When lithium cobalt orthosilicate (Li2CoSiO4) in #7 is calculated with PET-OMat, quasi-harmonic to first order, at constant pressure (on a structure that the potential relaxed and DFT didn't), the heat capacity at constant pressure at 300 K by a learned potential is 144.0 J/(mol K). We ran PBEsol, harmonic on VCuBe4 intermetallic in #164 and found that its ratio of the lowest phonon gap's upper edge to its lower (1 if there is no gap) by PBEsol is 1.01, its zero-point energy by PBEsol is 76.0 meV per atom, its vibrational entropy at 298 K by PBEsol is 91.8 J/(mol K) and its harmonic heat capacity at 298 K by PBEsol is 107.4 J/(mol K). We ran r2SCAN+rVV10, harmonic on the technetium rhodium antimonide TcRhSb2 in #31 (element: Sb) and found that its ratio of the lowest phonon gap's upper edge to its lower (1 if there is no gap) by r2SCAN is 1, its zero-point energy by r2SCAN is 30.2 meV per atom, its vibrational entropy at 298 K by r2SCAN is 133.6 J/(mol K), its mean frequency of Sb's vibrations by r2SCAN is 160 cm⁻¹, its mean force constant of Sb by r2SCAN is 204 N/m and its root-mean-square displacement of Sb along one axis at 0 K by r2SCAN is 0.0317 Å. When CsOH·2H2O in P4mm is calculated with a learned potential, harmonic, on a structure that the potential relaxed and DFT didn't, the ratio of the lowest phonon gap's upper edge to its lower (1 if there is no gap) by a learned potential is 1.13, the zero-point energy by a learned potential is 197.6 meV per atom and the vibrational entropy at 298 K by a learned potential is 160.2 J/(mol K). We ran r2SCAN, harmonic on yttrium dialuminide (YAl2) in #227 and found that its ratio of the lowest phonon gap's upper edge to its lower (1 if there is no gap) by r2SCAN is 1.07, its zero-point energy by r2SCAN is 38.9 meV per atom and its vibrational entropy at 298 K by r2SCAN is 82.2 J/(mol K). Experiment gives ZnTe (F-43m) a linear thermal expansion coefficient of 8.2 10⁻⁶/K (300 K). Experiment gives ZnTe (sphalerite, F-43m) a linear thermal expansion coefficient of 8.19 10⁻⁶/K (300 K) and a heat capacity of 51 J/(mol K) (298 K). Experiment gives ZnTe (zincblende, F-43m) a Grüneisen parameter of 0.07 (low-temperature limit, from thermal expansion) and a standard entropy of 77.8 J/(mol K) (298 K). When hexagonal zinc telluride (ZnTe) in #186 is calculated with PET-OMAD-S (machine-learned potential), the mean linear thermal expansion coefficient at 300 K is 10.16 10⁻⁶/K, the thermal expansion coefficient across the c axis at 300 K is 9.592 10⁻⁶/K, the thermal expansion coefficient along the c axis at 300 K is 11.29 10⁻⁶/K, the mean Grüneisen parameter at 300 K is 1.025, the heat capacity at constant pressure at 300 K is 48.52 J/(mol K) and the entropy at 298.15 K is 82.30 J/(mol K). We ran GGA-PBEsol on A15 Cr3Ge and found that its lowest optical phonon at the zone centre (negative if imaginary) is 161.1 cm⁻¹, its mean linear thermal expansion coefficient at 300 K is 7.203 10⁻⁶/K, its mean Grüneisen parameter at 300 K is 1.708, its heat capacity at constant pressure at 300 K is 91.12 J/(mol K) and its entropy at 298.15 K is 92.92 J/(mol K). In the lab, BaS (Fm-3m) shows a linear thermal expansion coefficient of 12 10⁻⁶/K (cubic, 298 to 1273 K), a heat capacity of 49.4 J/(mol K) (298.15 K) and a standard entropy of 78.2 J/(mol K) (298.15 K, evaluated compilation). We ran GGA-PBE on B1 barium monosulfide (BaS) and found that its mean linear thermal expansion coefficient at 300 K is 14.65 10⁻⁶/K, its mean Grüneisen parameter at 300 K is 1.537, its heat capacity at constant pressure at 300 K is 49.16 J/(mol K) and its entropy at 298.15 K is 80.84 J/(mol K). Experimentally, Mg (P63/mmc) has a linear thermal expansion coefficient of 26 10⁻⁶/K (hcp, 273 to 373 K), a linear thermal expansion coefficient of 25.7 10⁻⁶/K (along c, 298 K), a Grüneisen parameter of 1.51 (expansion), a heat capacity of 24.62 J/(mol K) (hcp, 293 K) and a standard entropy of 32.7 J/(mol K) (hcp, 298 K). We ran GGA-PBEsol on hcp Mg in P63/mmc and found that its lowest optical phonon at the zone centre (negative if imaginary) is 128.8 cm⁻¹, its mean linear thermal expansion coefficient at 300 K is 22.91 10⁻⁶/K, its thermal expansion coefficient along the c axis at 300 K is 24.90 10⁻⁶/K, its mean Grüneisen parameter at 300 K is 1.489, its heat capacity at constant pressure at 300 K is 24.47 J/(mol K) and its entropy at 298.15 K is 31.50 J/(mol K). Experimentally, CoAl2O4 (Fd-3m) has a standard entropy of 99.6 J/(mol K) (cubic, 298 K) and a heat capacity of 132.23 J/(mol K) (298 K). We ran PBEsol, harmonic on CoAl2O4 in Fd-3m and found that its ratio of the lowest phonon gap's upper edge to its lower (1 if there is no gap) by PBEsol is 1, its zero-point energy by PBEsol is 81.0 meV per atom, its vibrational entropy at 298 K by PBEsol is 94.5 J/(mol K) and its harmonic heat capacity at 298 K by PBEsol is 120.4 J/(mol K). We ran a learned potential, harmonic, at constant volume, on a structure that the potential relaxed and DFT didn't on the rubidium lanthanum niobium oxide RbLaNb2O7 in #46 (element: Rb) and found that its harmonic heat capacity at 298 K by a learned potential is 217 J/(mol K). When Nb5Ga13 intermetallic in #65 is calculated with PBEsol, quasi-harmonic to first order, at constant pressure, with the electrons' part, if any, the heat capacity at constant pressure at 300 K by PBEsol is 434 J/(mol K). We ran PET-OMAD-S (machine-learned potential) on the lithium beryllium arsenide LiBeAs in #129 and found that its lowest optical phonon at the zone centre (negative if imaginary) is 113.5 cm⁻¹, its mean linear thermal expansion coefficient at 300 K is 19.47 10⁻⁶/K, its thermal expansion coefficient across the c axis at 300 K is 18.82 10⁻⁶/K, its thermal expansion coefficient along the c axis at 300 K is 20.78 10⁻⁶/K, its mean Grüneisen parameter at 300 K is 1.243 and its heat capacity at constant pressure at 300 K is 64.50 J/(mol K). In experiments on SnO2 (P42/mnm) at ambient pressure, the linear thermal expansion coefficient is 3.76 10⁻⁶/K (295 to 923 K), the linear thermal expansion coefficient is 3.7 10⁻⁶/K (along c, 295 K) and the Grüneisen parameter is 0.88. In experiments on SnO2 (cassiterite, P42/mnm) at ambient pressure, the heat capacity is 52.59 J/(mol K) (298 K). In experiments on SnO2 (rutile, P42/mnm) at ambient pressure, the linear thermal expansion coefficient is 4 10⁻⁶/K (in the basal plane). We ran GGA-PBEsol on rutile SnO2 in P42/mnm (at 3 GPa) and found that its lowest optical phonon at the zone centre (negative if imaginary) is 89.42 cm⁻¹, its mean linear thermal expansion coefficient at 300 K is 2.805 10⁻⁶/K, its thermal expansion coefficient across the c axis at 300 K is 2.286 10⁻⁶/K, its thermal expansion coefficient along the c axis at 300 K is 3.844 10⁻⁶/K, its mean Grüneisen parameter at 300 K is 0.661 and its heat capacity at constant pressure at 300 K is 56.01 J/(mol K). When the potassium mercury selenide K6HgSe4 in #186 is calculated with r2SCAN+rVV10, harmonic, the vibrational entropy at 298 K by r2SCAN is 494 J/(mol K), the lowest phonon among the waves that double the cell (negative if imaginary) by r2SCAN is 24 cm⁻¹, the highest phonon at Γ without the LO shift by r2SCAN is 169 cm⁻¹, the mean phonon frequency by r2SCAN is 104 cm⁻¹, the zero-point energy by r2SCAN is 19.4 meV per atom and the ratio of the lowest phonon gap's upper edge to its lower (1 if there is no gap) by r2SCAN is 1. As measured, LaCuGa3 (I4mm) has a Sommerfeld coefficient of 4.2 mJ/(mol K²) (from 2 to 7 K, from the heat capacity, on a polycrystal). When LaCuGa3 intermetallic in #107 is calculated with PBEsol with the coupling to phonons, the Sommerfeld coefficient γ is 5.59 mJ/(mol K²). When the potassium fluoride K35F39 in #10 (temperature: 300) is calculated with self-consistent phonons (a learned potential corrected by r2SCAN+rVV10, on DFT's structure as the potential relaxed it when warm), the vibrational entropy at 300 K by SCPH in a potential corrected to r2SCAN is 2405 J/(mol K) and the anharmonicity σ, without zero-point motion, at 300 K by SCPH in a potential corrected to r2SCAN is 0.66. When tetragonal TlInTe2 in I4/mcm (element: Tl) is calculated with PBEsol, harmonic, the ratio of the lowest phonon gap's upper edge to its lower (1 if there is no gap) by PBEsol is 1.18, the zero-point energy by PBEsol is 14.9 meV per atom, the vibrational entropy at 298 K by PBEsol is 215.2 J/(mol K), the harmonic heat capacity at 298 K by PBEsol is 98.0 J/(mol K), the mean frequency of Tl's vibrations by PBEsol is 37 cm⁻¹ and the root-mean-square displacement of Tl along one axis at 298 K by PBEsol is 0.196 Å. When gadolinium orthoaluminate (GdAlO3) in #167 is calculated with a learned potential, harmonic, on a structure that the potential relaxed and DFT didn't, the ratio of the lowest phonon gap's upper edge to its lower (1 if there is no gap) by a learned potential is 1, the zero-point energy by a learned potential is 73.4 meV per atom and the vibrational entropy at 298 K by a learned potential is 88.5 J/(mol K). When TaC (B1, Fm-3m) at ambient pressure is measured, the standard entropy is 42.4 J/(mol K) (298 K). When TaC (cubic, Fm-3m) at ambient pressure is measured, the heat capacity is 36.6 J/(mol K). When TaC (fcc, Fm-3m) at ambient pressure is measured, the linear thermal expansion coefficient is 6.3 10⁻⁶/K. We ran PET-OMAD-S (machine-learned potential) on rock-salt tantalum(IV) carbide (TaC) (at 6 GPa) and found that its mean linear thermal expansion coefficient at 300 K is 6.042 10⁻⁶/K, its mean Grüneisen parameter at 300 K is 2.141, its heat capacity at constant pressure at 300 K is 36.68 J/(mol K) and its entropy at 298.15 K is 45.90 J/(mol K). Experimentally, ScBO3 (R-3c) has a linear thermal expansion coefficient of 1.24 10⁻⁶/K (calcite type, in the basal plane, 298 K). When calcite-type ScBO3 in R-3c is calculated with GGA-PBEsol, the lowest optical phonon at the zone centre (negative if imaginary) is 175.2 cm⁻¹, the mean linear thermal expansion coefficient at 300 K is 4.694 10⁻⁶/K, the mean Grüneisen parameter at 300 K is 0.880, the heat capacity at constant pressure at 300 K is 80.00 J/(mol K) and the entropy at 298.15 K is 69.30 J/(mol K). When the cesium lithium bismuth chloride Cs2LiBiCl6 in #225 is calculated with GGA-PBEsol, the lowest optical phonon at the zone centre (negative if imaginary) is 25.32 cm⁻¹, the mean linear thermal expansion coefficient at 300 K is 43.11 10⁻⁶/K, the mean Grüneisen parameter at 300 K is 2.095, the heat capacity at constant pressure at 300 K is 260.8 J/(mol K) and the entropy at 298.15 K is 464.1 J/(mol K). When the lithium gold oxide Li3AuO in #221 is calculated with GGA-PBEsol, the lowest optical phonon at the zone centre (negative if imaginary) is 156.2 cm⁻¹, the mean linear thermal expansion coefficient at 300 K is 19.89 10⁻⁶/K, the mean Grüneisen parameter at 300 K is 1.196, the heat capacity at constant pressure at 300 K is 104.70 J/(mol K) and the entropy at 298.15 K is 119.20 J/(mol K). When CaF2 (Fm-3m) at ambient pressure is measured, the Grüneisen parameter is 1.9 (298 K, from thermal expansion, thermal and elastic data) and the heat capacity is 66.6 J/(mol K). When CaF2 (fluorite, Fm-3m) at ambient pressure is measured, the linear thermal expansion coefficient is 19 10⁻⁶/K (273 to 373 K) and the standard entropy is 16.4 cal/(mol K) (298 K). We ran GGA-PBE on CaF2 in Fm-3m (at 16 GPa) and found that its lowest optical phonon at the zone centre (negative if imaginary) is 333.2 cm⁻¹, its mean linear thermal expansion coefficient at 300 K is 9.218 10⁻⁶/K, its mean Grüneisen parameter at 300 K is 1.416, its heat capacity at constant pressure at 300 K is 62.73 J/(mol K) and its entropy at 298.15 K is 57.69 J/(mol K).